Calculated properties

| Crystal | Symmetry | Case | Method | Remark | Result | measured |
|---|---|---|---|---|---|---|
| LiVO₃ | R3c | - | DD-r2SCANH | - | DD-r2SCANH minimum direct gap minus fundamental gap 0.31 eV | - |
| Ga2AlTe3 | Cm | - | r2SCAN+rVV10 | - | mass density 4.92 g/cc; cohesive energy 3.31 eV per atom | - |
| GaInN₂ | I-42d | cell parameters taken from ScInN₂ | r²SCAN | - | theoretical lowest direct bandgap 0.344 eV | In0.5Ga0.5N (alloy, wurtzite, P63mc): band gap 1.75 eV (film, 295 K, optical absorption) |
| chalcopyrite Ga2AsP | I-42d | - | r²SCAN | - | theoretical Kane energy at the minimum direct band gap 17.56 eV; theoretical absorption onset relative to the band gap 0.07 eV | - |
| KPtGa₂ | R-3m | element: K | PBEsol, harmonic | - | one-dimensional root mean square displacement of potassium atoms at 298 K (PBEsol) 0.164 Å | - |
| SrLaScO₄ | C2/m | - | r²SCAN | - | mass density 5.39 g/cc; energy relative to competing phases 22 meV per atom; cohesive energy 6.58 eV per atom | - |
| YbAuBi | P6₃mc | - | isotropic Eliashberg theory in r2SCAN | - | T_c obtained from the isotropic Eliashberg equations with the r²SCAN functional 0.0 K | - |
| NiZnGe | Pnma | - | r²SCAN | - | magnetization M 0.00 μ_B/atom | - |
| RbI₂Br | Cm | - | r2SCAN+rVV10 | - | mass density 4.05 g/cc; cohesive energy 2.26 eV per atom | - |
| α-GeTe | R3m | +2% (11-20) biaxial strain | RPBE | - | cell volume per atom 30.3 Å3/atom | unstrained GeTe (Fm-3m): volume 26.81 Å³/atom (diffraction) |
| Ac₃I | P-6m2 | - | r²SCAN | - | formation energy from the elements -0.59 eV per atom | - |
| MgZn₃Te₄ | I-42m | - | PBE+D3(BJ) | doubtful: it includes the strain energy of another functional's geometry | formation energy from the elements -0.48 eV per atom | - |
| Sr3Ag | Pm-3m | - | PET-OMAD-S (machine-learned potential) | - | cell volume per atom 38.1 Å3/atom | - |
| TlBiInF₇ | Cm | - | r2SCAN+rVV10 | - | magnetization M 0.00 μ_B/atom | - |
| Sr₂InO₃Br | P4/nmm | - | r2SCAN+rVV10 | - | mass density 5.49 g/cc; energy relative to competing phases 25 meV per atom; cohesive energy 4.90 eV per atom | - |
| ZrCoZnAl4 | P4/mmm | - | r²SCAN | - | cell volume per atom 15.7 Å3/atom | - |
| antifluorite Mg₂Si | - | -1.5% (001) biaxial strain | PBEsol+D3(BJ) | without LO-TO splitting | top zone-centre optical mode 317 cm-1 | unstrained Mg2Si (Fm-3m): highest zone-centre phonon 266.9 cm⁻¹ (300 K, infrared-active TO mode) |
| Li2Mn4CdP4 | Pm | - | r²SCAN | - | mass density 3.88 g/cc; energy relative to competing phases 11 meV per atom; cohesive energy 3.40 eV per atom | - |
| Sr2Ge3O8 | R-3m | - | HSE06 | - | theoretical E_g 4.18 eV | - |
| SiCH5Cl | Cmc21 | - | r2SCAN+D4 | - | mass density 1.18 g/cc; energy relative to competing phases 27 meV per atom | - |
| SnSO | Pna21 | - | r²SCAN | doubtful: it includes the strain energy of another functional's geometry | formation energy from the elements -0.86 eV per atom | - |
| rock-salt CaO | Fm-3m | - | LDA | - | directionally averaged hole effective mass (harmonic mean) 0.797 m_0; VRH shear modulus G 88.51 GPa; polycrystalline Young's modulus (Hill) 216.4 GPa; single-crystal elastic constant C11 264.1 GPa; single-crystal elastic constant C12 62.89 GPa | shear modulus 81 GPa (rock salt, 298 K, Hill average of single-crystal constants, ultrasonic pulse), Young's modulus 200 GPa (ceramic), C11 220.5 GPa (single crystal, 300 K, resonant ultrasound spectroscopy), C12 62.4 GPa (298 K, quoted from Dragoo and Spain) |
| zinc-blende LiBr | - | - | PBEsol | - | K_0 21 GPa | LiBr (rocksalt, Fm-3m): bulk modulus 23.8 GPa (293 K) |
| Y₃Al₃Cr₂O₁₂ | Ia-3d | - | r2SCAN+U | the magnetic order is undecided | magnetization M 0.30 μ_B/atom | - |